First-principles data

Within DFT-PBEsol, beta-cristobalite SiO2 (space group I-42d) (remark: doubtful: the k-mesh, or the interpolation on it, may be too coarse) is found to have an average linear thermal expansion coefficient at 300 K of 12.08 10⁻⁶/K, an α_⊥c(300 K) of 18.61 10⁻⁶/K, a CTE ∥ c at 300 K of -0.964 10⁻⁶/K, a mode-averaged Grüneisen parameter at T = 300 K of 0.458, a constant-pressure heat capacity at 300 K of 45.48 J/(mol K) and an entropy (298.15 K) of 42.90 J/(mol K). Experimentally, SiO2 (P3221) has a linear thermal expansion coefficient of 7.5 10⁻⁶/K (along c, 298.15 K, fit to critically evaluated published measurements). Experimentally, SiO2 (amorphous) has a linear thermal expansion coefficient of 0.5 10⁻⁶/K (300 K). Experimentally, SiO2 (cristobalite) has a standard entropy of 42.63 J/(mol K) (298 K). Experimentally, SiO2 (α-quartz, P3121) has a linear thermal expansion coefficient of 13.37 10⁻⁶/K (single crystal, in the basal plane) and a Grüneisen parameter of 0.67 (293 K). Experimentally, SiO2 (α-tridymite) has a heat capacity of 44.6 J/(mol K). Within DFT-PBEsol, B3As2Sb (space group I-4m2) is found to have an entropy (298.15 K) of 105.78 J/(mol K). La2Be2TiO7 (space group P-421m) was studied in a learned potential, harmonic, at constant volume, on a structure that the potential relaxed and DFT didn't, where its harmonic heat capacity at 298 K by a learned potential equals 212 J/(mol K). Within DFT-PBEsol, Ba2Si (space group Pnma) is found to have a lowest optical-branch frequency at the BZ center (negative for an imaginary mode) of 38.57 cm⁻¹, an average linear thermal expansion coefficient at 300 K of 15.71 10⁻⁶/K, a mode-averaged Grüneisen parameter at T = 300 K of 1.073, a constant-pressure heat capacity at 300 K of 73.98 J/(mol K) and an entropy (298.15 K) of 140.97 J/(mol K). Cu2NiMnO6 (space group R3) was studied in PBEsol, harmonic, at constant volume, where its harmonic C_v(298 K) from PBEsol equals 194 J/(mol K). Within a learned potential, harmonic, at constant volume, on a structure that the potential relaxed and DFT didn't, Ca2PbIrO6 (space group P21) is found to have a harmonic heat capacity at 298 K by a learned potential of 202 J/(mol K). Ti2Rh (space group I4/mmm) was studied in PBEsol with the coupling to phonons, where its Sommerfeld constant γ equals 3.43 mJ/(mol K²). In experiments on Ti2Rh (phase not stated), the Sommerfeld coefficient is 4.74 mJ/(mol K²) (low-temperature specific heat). Within PET-MAD, harmonic (on a structure that the potential relaxed and DFT didn't), LaPt4Au (space group Cmmm) (element: La) is found to have an edge ratio ν_high/ν_low of the lowest-lying vibrational band gap predicted by an ML potential (1 for a gapless spectrum) of 1, a MLIP zero-point energy E_ZPE of 18.9 meV atom⁻¹, a MLIP vibrational entropy S_vib at 298 K of 276.6 J/(mol K), a harmonic heat capacity at 298 K by a learned potential of 145.8 J/(mol K), a centroid of the La partial VDOS from a machine-learned force field (MLFF) of 83 cm⁻¹ and a one-dimensional root-mean-square displacement of lanthanum at 298 K (MLIP) of 0.106 angstrom. Yb2Sn (space group P63/mmc) was studied in PBEsol, quasi-harmonic to first order, at constant pressure, with the electrons' part, if any, where its constant-pressure heat capacity at 300 K calculated with PBEsol equals 78.0 J/(mol K). Within PBEsol, harmonic, CaPrCo2O6 (space group R32) is found to have a ratio of upper to lower edge frequency of the lowest phonon band gap (PBEsol, 1 if no gap) of 1, a phonon zero-point energy (ZPE) with the PBEsol functional of 56.3 meV atom⁻¹ and a phonon entropy at 298 K calculated with the PBEsol functional of 221 J/(mol K). Within r²SCAN, harmonic, at constant volume, LiF (space group Fm-3m) is found to have a constant-volume heat capacity at 298 K (r2SCAN, harmonic approximation) of 39.8 J/(mol K). Experiment gives it a heat capacity of 41.6 J/(mol K) (298.15 K, evaluated compilation). Cd3Se2Te (space group P-3m1) was studied in PET-OMAD-S (machine-learned potential), where its lowest optical-branch frequency at the BZ center (negative for an imaginary mode) equals 41.78 cm⁻¹, its average linear thermal expansion coefficient at 300 K equals 21.78 10⁻⁶/K, its mode-averaged Grüneisen parameter at T = 300 K equals 2.370, its constant-pressure heat capacity at 300 K equals 153.84 J/(mol K) and its entropy (298.15 K) equals 287.22 J/(mol K). ZrAl4 (space group P4/nmm) was studied in PET-MAD corrected by r²SCAN, by thermodynamic integration, where its melting point equals 1592 K, its enthalpy of fusion from a DFT-corrected potential equals 110.0 kJ/mol and its volume change on melting (DFT-corrected potential) equals 7.1 %. NaYS2 (space group R-3m) was studied in DFT-PBEsol, where its average linear thermal expansion coefficient at 300 K equals 17.38 10⁻⁶/K, its mode-averaged Grüneisen parameter at T = 300 K equals 1.417, its constant-pressure heat capacity at 300 K equals 94.88 J/(mol K) and its entropy (298.15 K) equals 121.72 J/(mol K). Within a learned potential, harmonic, at constant volume, on a structure that the potential relaxed and DFT didn't, K2Hg6S7 (space group P-421m) (element: K) is found to have a harmonic heat capacity at 298 K by a learned potential of 352 J/(mol K). Within DFT-PBEsol, PbMgSe2 (space group R-3m) is found to have a lowest optical-branch frequency at the BZ center (negative for an imaginary mode) of 66.85 cm⁻¹, an average linear thermal expansion coefficient at 300 K of 17.34 10⁻⁶/K, an α_⊥c(300 K) of 16.71 10⁻⁶/K, a CTE ∥ c at 300 K of 18.59 10⁻⁶/K, a mode-averaged Grüneisen parameter at T = 300 K of 1.866 and a constant-pressure heat capacity at 300 K of 99.40 J/(mol K). Within r²SCAN+rVV10, harmonic, Cs2Te (space group Fm-3m) is found to have an upper-to-lower edge frequency ratio of the lowest phonon band gap (r2SCAN, 1 if no gap) of 1.12, a r2SCAN zero-point vibrational energy of 10.2 meV atom⁻¹ and a lattice vibrational entropy (r2SCAN, T = 298 K) of 180.9 J/(mol K). CaSc4P4 (space group I4/mmm) was studied in PBEsol, quasi-harmonic to first order, at constant pressure, with the electrons' part, if any, where its constant-pressure heat capacity at 300 K calculated with PBEsol equals 205.2 J/(mol K). pyrite FeS2 (space group Pa-3) (under 10 GPa) was studied in DFT-PBEsol, where its lowest optical-branch frequency at the BZ center (negative for an imaginary mode) equals 233.8 cm⁻¹, its average linear thermal expansion coefficient at 300 K equals 5.452 10⁻⁶/K, its mode-averaged Grüneisen parameter at T = 300 K equals 1.398, its constant-pressure heat capacity at 300 K equals 58.62 J/(mol K) and its entropy (298.15 K) equals 45.60 J/(mol K). When FeS2 (Pa-3) at ambient pressure is measured, the heat capacity is 64.2 J/(mol K) (323 K). When FeS2 (pyrite, Pa-3) at ambient pressure is measured, the linear thermal expansion coefficient is 9.1 10⁻⁶/K (313 K), the Grüneisen parameter is 1.47 and the standard entropy is 52.93 J/(mol K) (298.15 K). Within PET-OMAD-S (machine-learned potential), Na (space group Im-3m) (at 4 GPa) is found to have an average linear thermal expansion coefficient at 300 K of 24.06 10⁻⁶/K, a mode-averaged Grüneisen parameter at T = 300 K of 0.986, a constant-pressure heat capacity at 300 K of 24.70 J/(mol K) and an entropy (298.15 K) of 41.48 J/(mol K). In experiments on Na (Im-3m) at ambient pressure, the linear thermal expansion coefficient is 71 10⁻⁶/K, the Grüneisen parameter is 1.25 (298 K, from thermal expansion data), the heat capacity is 28.2 J/(mol K) (298.15 K, evaluated compilation) and the standard entropy is 12.2 cal/(mol K) (298 K, heat capacity integration). Tb2Rh3In (space group P-3m1) was studied in a learned potential, quasi-harmonic to first order, at constant pressure, on a structure that the potential relaxed and DFT didn't, where its C_p at 300 K (MLIP) equals 147.6 J/(mol K). CdZnTe2 (space group R3m) was studied in PET-OMAD-S (machine-learned potential), where its lowest optical-branch frequency at the BZ center (negative for an imaginary mode) equals 36.00 cm⁻¹, its average linear thermal expansion coefficient at 300 K equals 6.908 10⁻⁶/K, its mode-averaged Grüneisen parameter at T = 300 K equals 0.676, its constant-pressure heat capacity at 300 K equals 97.24 J/(mol K) and its entropy (298.15 K) equals 175.44 J/(mol K). SnSiC2 (space group P-4m2) was studied in PET-OMAD-S (machine-learned potential), where its average linear thermal expansion coefficient at 300 K equals 3.079 10⁻⁶/K, its mode-averaged Grüneisen parameter at T = 300 K equals 0.738, its constant-pressure heat capacity at 300 K equals 66.08 J/(mol K) and its entropy (298.15 K) equals 59.12 J/(mol K). BaGa2Po4 (space group I422) was studied in PBEsol, harmonic, where its ω_max (PBEsol phonons) equals 200 cm⁻¹, its largest imaginary phonon frequency from PBEsol (shown as negative, 0 if none) equals 0 cm⁻¹, its lowest zone-centre optic phonon frequency in PBEsol (negative values denote imaginary modes) equals 16 cm⁻¹, its harmonic C_v(298 K) from PBEsol equals 170.8 J/(mol K), its PBEsol barium phonon band center equals 74 cm⁻¹ and its DFT-PBEsol per-axis ⟨u²⟩^(1/2) of Ba at T = 298 K equals 0.146 angstrom. hexagonal MoP was studied in DFT-PBEsol, where its lowest optical-branch frequency at the BZ center (negative for an imaginary mode) equals 409.9 cm⁻¹, its average linear thermal expansion coefficient at 300 K equals 5.167 10⁻⁶/K, its α_⊥c(300 K) equals 5.271 10⁻⁶/K, its CTE ∥ c at 300 K equals 4.960 10⁻⁶/K, its mode-averaged Grüneisen parameter at T = 300 K equals 1.454 and its constant-pressure heat capacity at 300 K equals 42.72 J/(mol K). SmHfN2 (space group R-3m) was studied in PBEsol, quasi-harmonic to first order, at constant pressure, with the electrons' part, if any, where its constant-pressure heat capacity at 300 K calculated with PBEsol equals 83.6 J/(mol K). WNiB2 (space group P21/m) was studied in r²SCAN, harmonic, where its lattice vibrational entropy (r2SCAN, T = 298 K) equals 81.2 J/(mol K), its lowest wavenumber of the cell-doubling phonons calculated with r2SCAN (negative if imaginary) equals 56 cm⁻¹, its highest Γ-point phonon frequency without LO-TO splitting (r2SCAN) equals 847 cm⁻¹, its average phonon frequency ⟨ω⟩ calculated with r2SCAN equals 376 cm⁻¹, its r2SCAN zero-point vibrational energy equals 70.0 meV atom⁻¹ and its largest imaginary phonon frequency (r2SCAN, given as negative, 0 if none) equals 0 cm⁻¹. Ti5As6 (space group P-31m) was studied in a learned potential, harmonic, at constant volume, on a structure that the potential relaxed and DFT didn't, where its harmonic heat capacity at 298 K by a learned potential equals 253 J/(mol K). Rb2SeBr2Cl4 (space group I4/mmm) was studied in PBEsol, harmonic, where its phonon entropy at 298 K calculated with the PBEsol functional equals 423.9 J/(mol K), its PBEsol-calculated frequency of the lowest-lying cell-doubling phonon (negative for an unstable mode) equals 26 cm⁻¹, its highest zone-centre vibrational frequency in PBEsol neglecting LO–TO splitting equals 268 cm⁻¹, its PBEsol mean phonon frequency ⟨ω⟩ equals 112 cm⁻¹, its phonon zero-point energy (ZPE) with the PBEsol functional equals 20.9 meV atom⁻¹ and its ratio of upper to lower edge frequency of the lowest phonon band gap (PBEsol, 1 if no gap) equals 1.22. Within DFT-PBEsol, rock-salt CsBr (space group Fm-3m) is found to have an average linear thermal expansion coefficient at 300 K of 37.92 10⁻⁶/K, a mode-averaged Grüneisen parameter at T = 300 K of 1.615, a constant-pressure heat capacity at 300 K of 52.26 J/(mol K) and an entropy (298.15 K) of 117.00 J/(mol K). As measured, CsBr (CsCl structure, Pm-3m) has a Grüneisen parameter of 1.93 (298 K, thermal expansion data). As measured, CsBr (Pm-3m) has a heat capacity of 52.9 J/(mol K) (298 K) and a standard entropy of 113.1 J/(mol K) (298.15 K, evaluated compilation). As measured, CsBr (cubic, Pm-3m) has a linear thermal expansion coefficient of 48 10⁻⁶/K (single crystal). Fr2IBr5 (space group R-3m) (temperature: 300) was studied in PET-MAD, anharmonic (SCPH), at 300 K, on a structure that the potential relaxed and DFT didn't, where its equilibrium volume at 300 K (SCPH, MLIP) equals 40.04 Å3/atom and its S_vib (300 K, SCPH, MLIP) equals 436.8 J/(mol K). Re2Sb4O13 (space group P21/c) was studied in a learned potential, harmonic, on a structure that the potential relaxed and DFT didn't, where its edge ratio ν_high/ν_low of the lowest-lying vibrational band gap predicted by an ML potential (1 for a gapless spectrum) equals 1.09, its MLIP zero-point energy E_ZPE equals 64.5 meV atom⁻¹ and its MLIP vibrational entropy S_vib at 298 K equals 498 J/(mol K).